Calculated properties

ZB indium(III) phosphide, ε_[111] = -1%, uniaxial by PBE+D3(BJ) → volume 25 A^3/atom [measured: unstrained InP (F-43m): volume = 25.41 Å³/atom (diffraction)]
L10 NiCu in No. 123 by r²SCAN → volume 11 A^3/atom
PtTeSe in No. 164 by optB86b-vdW → volume 23 A^3/atom
γ′-tetracobalt nitride by r²SCAN → volume 10 A^3/atom
YTi₃B₂ in No. 191 by GGA-PBEsol → volume 15 A^3/atom
Tl₄MnI₆ in No. 229 by r²SCAN+U+rVV10 → volume 43 A^3/atom
Li₃Cu in No. 221 by GGA-PBEsol → volume 15 A^3/atom
BiNpO in No. 129 by r²SCAN → volume 23 A^3/atom
Ba2YCu3O7 in Pmmm by GGA-PBE → volume 14 A^3/atom [measured: volume = 13.30 Å³/atom (diffraction)]
2H-gallium(III) phosphide by GGA-PBE → volume 21 A^3/atom [measured: GaP (F-43m): volume = 20.24 Å³/atom (diffraction)]
RuRh in No. 12, ε_biax = -0.8% in the (100) plane by PET-MAD-S 1.6 (machine-learned potential) → volume 13 A^3/atom
LiNiP in P4/nmm by r²SCAN → volume 13 A^3/atom
LiSc₂NbC₂ in No. 194 by r²SCAN → volume 16 A^3/atom
sodium hexafluorochromate(III) in No. 225 by r²SCAN+U → volume 13 A^3/atom [measured: Na3CrF6 (P21/c): volume = 12.39 Å³/atom (diffraction)]
Hf₃MoN₄ in No. 187 by r²SCAN → volume 11 A^3/atom
silicon carbide in No. 156 by MACE-MPA-0 (machine-learned potential) → volume 11 A^3/atom [measured: SiC (R3m): volume = 10.34 Å³/atom (diffraction)]
CsCl-type RhY by LDA → volume 19 A^3/atom [measured: volume = 19.77 Å³/atom (diffraction)]
BeCr12GeO21 in R-3 by r²SCAN+U → volume 10 A^3/atom
rhombohedral Sb in R-3m, +1% biaxial strain in the (0001) plane by GGA-PBEsol → volume 30 A^3/atom [measured: unstrained Sb (R-3m): volume = 30.20 Å³/atom (diffraction)]
Dy₃S₄ in No. 220 by r²SCAN → volume 20 A^3/atom
MoRu2Al in Fm-3m by LDA → volume 14 A^3/atom
β-cristobalite silicon dioxide in No. 122 by LDA → volume 13 A^3/atom [measured: SiO2 (P3221): volume = 13.03 Å³/atom (diffraction)]
Hg₃Sb₂S₆ in No. 12 by r²SCAN+rVV10 → volume 26 A^3/atom
TiRhCoAl in No. 99 by GGA-PBEsol → volume 13 A^3/atom
cadmium hypophosphite in No. 15 by r²SCAN+rVV10 → volume 12 A^3/atom [measured: volume = 12.05 Å³/atom (293 K, diffraction)]
SbTe₂ in No. 164 by r²SCAN+rVV10 → volume 32 A^3/atom
Gd₂PuO₆ in No. 71 by r²SCAN → volume 13 A^3/atom
BN in F-43m, at 4 GPa by PET-OMat-S (machine-learned potential) → volume 6 A^3/atom [measured: BN (F-43m) at ambient pressure: volume = 5.91 Å³/atom (diffraction)]
NaNCO in R3m, at 4 GPa by PET-OMat-S (machine-learned potential) → volume 13 A^3/atom [measured: NaNCO (R3m) at ambient pressure: volume = 13.93 Å³/atom (diffraction)]
TiMoAs2 in Pmc21 by r²SCAN → volume 17 A^3/atom
zinc-blende AlAs in F-43m, -3% uniaxial strain along [110] by GFN1-xTB (tight binding) → volume 21 A^3/atom [measured: unstrained AlAs (F-43m): volume = 22.67 Å³/atom (diffraction)]
CoMoN₂ in No. 187 by r²SCAN → volume 10 A^3/atom